Simulation summary

| formula | symmetry | case | method | result | experiment |
|---|---|---|---|---|---|
| Al3Si2Tm2 | C2/m, no. 12 | - | r2SCAN | volume 18.3 Å³/atom | volume = 18.33 Å³/atom (diffraction) |
| C6H16CaN14O10 | P-1, no. 2 | - | r2SCAN+rVV10 | nearest neighbours (O–H) 0.97 Å; nearest neighbours (N–N) 1.28 Å; nearest neighbours (C–N) 1.31 Å; nearest neighbours (C–O) 1.34 Å; nearest neighbours (Ca–O) 2.31 Å | - |
| SrPbO2 | P21/m | - | r2SCAN+rVV10 | largest acousto-optic figure of merit for longitudinal sound 117.79 10⁻¹⁵ s³/kg; largest Brillouin figure n⁷p²/ρv 881 10⁻⁹ m² s/kg; change of the mean refractive index with pressure 41.21 10⁻³ per GPa; largest stress-optic coefficient 32.42 per TPa | - |
| Al4CoRu2 | R-3m, no. 166 | ε_[11-20] = +2%, uniaxial | PBEsol | lowest optical phonon at the zone centre (negative if imaginary) 94.06 cm⁻¹ | - |